La<sub>6</sub>RuBr<sub>10</sub> (P-1) by HSE06 hybrid DFT → theoretical E<sub>g</sub> 0.74 eV
WRh3 (Pm-3m), (311) surface, 10.4 Å film by HSE06 hybrid DFT → theoretical E<sub>g</sub> 0.00 eV
antiperovskite Cu<sub>3</sub>ZnN by DFT-LDA → theoretical E<sub>g</sub> 0.00 eV
Mg2EuAs2 (No. 164), (0001)-plane biaxial strain: -1% by PBEsol+D3(BJ)+U → theoretical E<sub>g</sub> 0.43 eV
NbWPt2 (Pmmm) by PBEsol+DMFT → theoretical E<sub>g</sub> 0.00 eV
Zr<sub>5</sub>VN<sub>6</sub> (P-3m1) by HSE06 hybrid DFT (remark: not the ground state; doubtful) → theoretical E<sub>g</sub> 0.00 eV
MgZn2O3 (P-3m1), (10-10) surface, 10.4 Å film by DFT (PBEsol) (remark: doubtful: the gap is so narrow that the bands may be crossed or inverted) → theoretical E<sub>g</sub> 0.04 eV [experiment: MgZn2O3 (alloy, P63mc): band gap = 3.99 eV (film, optical transmission)]
C17H11BrN2 (P-1) by HSE06 hybrid DFT → theoretical E<sub>g</sub> 2.35 eV
MnCoSe<sub>2</sub> (P-4m2) by DFT-LDA (remark: doubtful) → theoretical E<sub>g</sub> 0.00 eV
BaNd<sub>2</sub>CuO<sub>5</sub> (P4/mbm) by HSE06 hybrid DFT (remark: 4f levels left out) → theoretical E<sub>g</sub> 3.59 eV
NaErSe<sub>2</sub> (R-3m) by HSE06 hybrid DFT (remark: 4f levels left out) → theoretical E<sub>g</sub> 2.71 eV